1. ZnCu3S4 (space group P-43m): PBEsol+DMFT linear specific heat coefficient γ 14.712 mJ/(mol K²)
2. Sc4RuZnGa2 (space group R-3m), (10-10) facet, 5.3 Å film: PBEsol+DMFT linear specific heat coefficient γ 14.040 mJ/(mol K²)
3. Nb2C (space group P-3m1): PBEsol+DMFT linear specific heat coefficient γ 2.898 mJ/(mol K²) [observed: NbC0.5 (alloy, orthorhombic): Sommerfeld coefficient = 0.839 mJ/(mol K²)]
4. NiTeSe (space group Pmn2_1), on the lattice of PdTeSe: PBEsol+DMFT linear specific heat coefficient γ 5.349 mJ/(mol K²)
5. SrPd3Ag2 (space group P6/mmm): PBEsol+DMFT linear specific heat coefficient γ 3.840 mJ/(mol K²)
6. TaMoNiAl9 (space group R3): PBEsol+DMFT linear specific heat coefficient γ 17.68 mJ/(mol K²)
7. CrP4 (space group C2/c), (001) facet, 5.3 Å film: PBEsol+DMFT linear specific heat coefficient γ 8.915 mJ/(mol K²)
8. Ni5Al3 (space group Cmmm), +2% biaxial strain in the (100) plane, other dimensions held: PBEsol+DMFT linear specific heat coefficient γ 14.792 mJ/(mol K²)
9. NbAl (space group P4/nmm): PBEsol+DMFT linear specific heat coefficient γ 4.518 mJ/(mol K²)
10. HfW2TiO8 (space group Cmmm), on the lattice of HfZr2TiO8: PBEsol+DMFT linear specific heat coefficient γ 15.95 mJ/(mol K²)
11. Fe4CoGa5 (space group P4/mmm): PBEsol+DMFT linear specific heat coefficient γ 54.40 mJ/(mol K²)
12. LaMn2AlGaC (space group P4mm): PBEsol+DMFT linear specific heat coefficient γ 68.76 mJ/(mol K²)
13. NbTe2 (space group Cm): PBEsol+DMFT linear specific heat coefficient γ 8.613 mJ/(mol K²) [observed: NbTe2 (C2/m): Sommerfeld coefficient = 3 mJ/(mol K²)]
14. TiMo2 (space group Fd-3m): PBEsol+DMFT linear specific heat coefficient γ 4.305 mJ/(mol K²)
15. Ni3GaC (space group R-3m): PBEsol+DMFT linear specific heat coefficient γ 5.710 mJ/(mol K²)
16. Pb2RuTaO6 (space group P4/mmm), -1% biaxial strain in the (110) plane: PBEsol+DMFT linear specific heat coefficient γ 24.56 mJ/(mol K²)
17. ZrNi2Ge (space group P6_3/mmc): PBEsol+DMFT linear specific heat coefficient γ 9.568 mJ/(mol K²)
18. Zr3NbAl2C2 (space group P3m1): PBEsol+DMFT linear specific heat coefficient γ 6.880 mJ/(mol K²)
19. Ni5Ga3 (space group Cmmm): PBEsol+DMFT linear specific heat coefficient γ 13.464 mJ/(mol K²)
20. NbFeNi2 (space group I4/mmm), (100) surface, 3.6 Å film: PBEsol+DMFT linear specific heat coefficient γ 34.692 mJ/(mol K²)
21. Ti6C3SO (space group C2): PBEsol+DMFT linear specific heat coefficient γ 12.40 mJ/(mol K²)
22. SrMoO3 (space group Imma), +0.75% uniaxial strain along [001]: PBEsol+DMFT linear specific heat coefficient γ 6.100 mJ/(mol K²) [observed: SrMoO3 (Imma): Sommerfeld coefficient = 7.9 mJ/(mol K²) (roughly, from the heat capacity, on single crystals)]
23. Mo6Sn2O (space group Fm-3m): PBEsol+DMFT linear specific heat coefficient γ 24.993 mJ/(mol K²)
24. Fe2Te3 (space group R-3): PBEsol+DMFT linear specific heat coefficient γ 33.820 mJ/(mol K²)